Compound; Symmetry; Theory; Heat of formation [eV/atom]; experimental value
K2S; Fm-3m; MS2; -1.17; formation enthalpy -380.6 kJ/mol, or -1.315 eV/atom (powder, 298.15 K, National Bureau of Standards selected value from evaluated thermochemical measurements)
PtNaKAs2; Cmcm, no. 63; HSE06; -0.61; -